Task: estimate the r2SCAN result for Ba4PBiO (I4mm).
Answer: formation energy -1.7 eV atom⁻¹

Q: What does r2SCAN+rVV10 give for Rb2PuBr4Cl2 (C2/m)?
A: The energy of cohesion is 3.53 eV atom⁻¹, the crystal density is 4.51 g/cc and the formation energy with SOC is -2.001 eV atom⁻¹.

Task: estimate the r2SCAN shifted to the HSE06 gap result for dicesium potassium hexacyanoferrate(III) (P2_1/c).
Answer: direct absorption edge (α = 1 μm⁻¹) 3.20 eV, calculated optical absorption onset relative to E_g 0.05 eV, direct absorption edge (α = 10 μm⁻¹) 4.81 eV, α at 589 nm (direct transitions only) 0.00 per μm and photovoltaic efficiency limit of a 0.5 μm film from direct optical transitions 0.4 %

Task: estimate the PBEsol+SOC result for Hf5Pd (P4/mmm).
Answer: DOS near E_F (about ±0.2 eV) 1.040 states/eV per atom

Task: estimate the HSE06 result for K3BrI2 (P-3m1).
Answer: formation energy -1.8 eV atom⁻¹

Task: estimate the r2SCAN result for Nb2Cr3Mn (R-3m).
Answer: Curie-Weiss temperature θ_CW -411 K

Q: What does LDA give for C10H10F6IN2P (C2/m) ((100)-plane biaxial strain: -0.5%)?
A: The calculated E_g is 3.4 eV.

Task: estimate the r2SCAN+rVV10 with HSE06 band edges result for a vacancy on the Se sublattice (V_Se) in Na3Tm2InSe6 (C2/m) (Wyckoff site 8j, x = 0.24, y = 0.34, z = 0.73, optimal growth conditions for forming the defect) (remark: further charges may be stable).
Answer: formation energy at the VBM for charge state +2 -0.66 eV, formation energy at the VBM for charge state +1 0.78 eV and formation energy at the VBM for charge state 0 1.89 eV

Task: estimate the r2SCAN result for VNi12Al3 (P4/mmm).
Answer: main component V_zz of the EFG tensor at V 0.72 ×10²¹ V/m², η_Q(V) 0.00, magnitude of C_Q(V) 0.905 MHz and max. NQR freq. (V) 0.194 MHz

Q: What does HSE06 give for actinium oxide (P-3m1) ((0001)-plane biaxial strain: -2%)?
A: The calculated E_g is 4.9 eV.

Q: What does r2SCAN and HSE06 give for Gd3MgAlS7 (P6_3)?
A: The ε(0) is 15.

Task: estimate the r2SCAN result for Ca2Pd5Au2In (P4/mbm).
Answer: palladium 4d occupation number per atom 9.5, band center ε_4d − E_F of occupied Pd states -2.48 eV, gold 5d occupation number per atom 9.7, band center ε_5d − E_F of occupied Au states -4.79 eV, indium 5s occupation number per atom 1.3 and band center ε_5s − E_F of occupied In states -5.75 eV

Q: What does EV93 give for a (10-10) film of NaSrBi (about 7 Å thick (on the ordered crystal's own axes), with Ca for the outermost Sr)?
A: The ionization potential (IP) is 3.2 eV.

Q: What does r2SCAN give for filled skutterudite LaOs4P12 (Im-3)?
A: The interband imaginary permittivity ε″ at 0.5 eV is 20, the interband imaginary permittivity ε″ at 0.75 eV is 7.5, the interband imaginary permittivity ε″ at 1 eV is 5.3, the interband imaginary permittivity ε″ at 1.25 eV is 4.2, the interband imaginary permittivity ε″ at 1.5 eV is 2.7 and the interband imaginary permittivity ε″ at 2 eV is 6.6.

Q: What does r2SCAN give for MgRhCu2 (I-4m2)?
A: The hyperbolic window width is 0.00 eV and the interband ε_2 averaged over 800–2500 nm is 23.

Task: estimate the r2SCAN+rVV10 result for C8H15AlN4O8P2 (P-1).
Answer: formation energy -0.9 eV atom⁻¹

Task: estimate the r2SCAN result for Sc5Cu4Zn (P4/mmm).
Answer: wavelength at the reflectance minimum 480 nm and reflectance at the dip minimum 33 %

Q: What does r2SCAN+U give for cobalt(III) phosphate (P2_1)?
A: The closest P–O contact distance is 1.53 Å and the closest Co–O contact distance is 1.82 Å.

Q: What does r2SCAN give for Nd3SbO7 (Cmcm)?
A: The atomic volume is 14 Å3/atom.

Q: What does r2SCAN give for Pd3CuIn2 (P4/mmm)?
A: The atomic volume is 16 Å3/atom.

Q: What does r2SCAN+rVV10 give for zinc monoantimonide (P-1)?
A: The PDOS(E_F) of zinc 3d orbitals per eV per atom of Zn is 0.002, the PDOS(E_F) of antimony 5s orbitals per eV per atom of Sb is 0.013 and the PDOS(E_F) of antimony 5p orbitals per eV per atom of Sb is 0.11.

Task: estimate the HSE06 result for BaO2 (Immm) (remark: without LO-TO splitting).
Answer: top zone-centre optical mode 930 1/cm
In experiments on BaO2 (I4/mmm), the highest zone-centre phonon is 843 cm⁻¹ (powder, Raman).

Q: What does r2SCAN+D3(BJ) give for CH3SiNO (Pnma)?
A: The calculated smallest valence-to-conduction band gap at the same k-point is 6.289 eV.

Task: estimate the r2SCAN+rVV10 result for Ga2SbP (P-4m2).
Answer: rms displacement of Ga along c at 298 K 0.094 Å, √⟨u_⊥c²⟩ of Ga at 298 K 0.096 Å, rms displacement of Sb along c at 298 K 0.085 Å, √⟨u_⊥c²⟩ of Sb at 298 K 0.091 Å, rms displacement of P along c at 298 K 0.088 Å and √⟨u_⊥c²⟩ of P at 298 K 0.087 Å